Computed values

Fe3CoPt4 (P4/mmm) was studied in SevenNet-l3i5 (machine-learned potential) (remark: without LO-TO splitting), where its top zone-centre optical mode equals 259 cm⁻¹.
Within r2SCAN, Al2O8PbSi2 feldspar (remark: without LO-TO splitting) is found to have a top zone-centre optical mode of 1106 cm⁻¹.
AuF4Sr (I4/mcm) was studied in r2SCAN (remark: without LO-TO splitting), where its top zone-centre optical mode equals 464 cm⁻¹.
Within r2SCAN, AsNiTe (Pmn2_1) (remark: without LO-TO splitting) is found to have a top zone-centre optical mode of 234 cm⁻¹.
Within SevenNet-l3i5 (machine-learned potential), a sheet of InTe (on the lattice of InSe) (remark: without LO-TO splitting) is found to have a top zone-centre optical mode of 198 cm⁻¹.
BaSrAg2Te2F2 (P4mm) was studied in r2SCAN (remark: without LO-TO splitting), where its top zone-centre optical mode equals 251 cm⁻¹.
Bi2MgNi2Y (P-3m1) was studied in PET-OMat-S (machine-learned potential) (remark: without LO-TO splitting), where its top zone-centre optical mode equals 229 cm⁻¹.
MgCd2Be2Te5 (I-4m2) was studied in r2SCAN (remark: without LO-TO splitting), where its top zone-centre optical mode equals 458 cm⁻¹.
Within PET-OMat-S (machine-learned potential), Cu3PtTa2 (R-3m) (remark: without LO-TO splitting) is found to have a top zone-centre optical mode of 341 cm⁻¹.
Within r2SCAN, ZrTiN2 (R-3m) (remark: without LO-TO splitting) is found to have a top zone-centre optical mode of 537 cm⁻¹.
Hf2VSi2 (P4/mbm) was studied in PET-OMat-S (machine-learned potential) (remark: without LO-TO splitting), where its top zone-centre optical mode equals 453 cm⁻¹.
BrCl3Sn (Pmn2_1) (at 3 GPa) was studied in PET-OMat-S+D3(BJ) (machine-learned potential) (remark: without LO-TO splitting), where its top zone-centre optical mode equals 380 cm⁻¹.
Within r2SCAN, NW2 (P6_3/mmc) (+3% biaxial strain in the (10-10) plane) (remark: without LO-TO splitting) is found to have a top zone-centre optical mode of 520 cm⁻¹.
Within r2SCAN, La2O6W (P2_12_12_1) (remark: without LO-TO splitting) is found to have a top zone-centre optical mode of 817 cm⁻¹.
Ge2Lu2O7 (C2/m) was studied in HSE06 (remark: without LO-TO splitting), where its top zone-centre optical mode equals 994 cm⁻¹.
Within PET-MAD-S 1.6 (machine-learned potential), Ag2CuFrSe2 (C2/m) (remark: doubtful: it relaxed to a cell whose proportions differ from the given one's by over 8%; without LO-TO splitting) is found to have a top zone-centre optical mode of 292 cm⁻¹.
Within PBEsol, AgCa2Zn3 (R-3m) (remark: without LO-TO splitting) is found to have a top zone-centre optical mode of 203 cm⁻¹.
Within PBEsol, Ca2CuInS4 (I-42m) (remark: without LO-TO splitting) is found to have a top zone-centre optical mode of 295 cm⁻¹.
Within PET-MAD-S 1.6 (machine-learned potential), Ag3KSe2 (P-3m1) (remark: without LO-TO splitting) is found to have a top zone-centre optical mode of 255 cm⁻¹.
Within r2SCAN, Ag4BaS3 (Cmcm) (remark: has imaginary modes; without LO-TO splitting) is found to have a top zone-centre optical mode of 264 cm⁻¹.
Within HSE06, AsO8Sc2Ta (Cmmm) (remark: without LO-TO splitting) is found to have a top zone-centre optical mode of 849 cm⁻¹.
As4HgIn4Se (R3m) was studied in r2SCAN+rVV10 (remark: without LO-TO splitting), where its top zone-centre optical mode equals 227 cm⁻¹.
AgCuSe4SiZn (I-4) was studied in LDA (remark: without LO-TO splitting), where its top zone-centre optical mode equals 399 cm⁻¹.
Within PET-MAD-S 1.6 (machine-learned potential), Cs2SrSnTe4 (I-42m) (remark: without LO-TO splitting) is found to have a top zone-centre optical mode of 179 cm⁻¹.
Within PET-MAD-S 1.6 (machine-learned potential), Mo6Ta (I4/mmm) (remark: without LO-TO splitting) is found to have a top zone-centre optical mode of 235 cm⁻¹.
HfPd2Pt (I4/mmm) was studied in HSE06 (remark: without LO-TO splitting), where its top zone-centre optical mode equals 187 cm⁻¹.
Experimentally, MoP (P-6m2) has a highest zone-centre phonon of 409 cm⁻¹ (single crystal, Raman at room temperature). Within r2SCAN, WC-type MoP (remark: without LO-TO splitting) is found to have a top zone-centre optical mode of 409 cm⁻¹.
Within SevenNet-l3i5 (machine-learned potential), Be2MgS5Zn2 (R3m) (remark: without LO-TO splitting) is found to have a top zone-centre optical mode of 620 cm⁻¹.
Within r2SCAN, Ca7Cl2H12 (P-6) (remark: without LO-TO splitting) is found to have a top zone-centre optical mode of 1163 cm⁻¹.
Within r2SCAN, Al2NNb3 (P4_132) (remark: without LO-TO splitting) is found to have a top zone-centre optical mode of 605 cm⁻¹.
ordered Ba0.5Sr0.5FeC3 (Fm-3m) (on the lattice of BaSrFe2O6) was studied in HSE06 (remark: doubtful; without LO-TO splitting), where its top zone-centre optical mode equals 574 cm⁻¹.
Within r2SCAN, Mg3HfTi2N6 (C2/m) (remark: has imaginary modes; without LO-TO splitting) is found to have a top zone-centre optical mode of 707 cm⁻¹.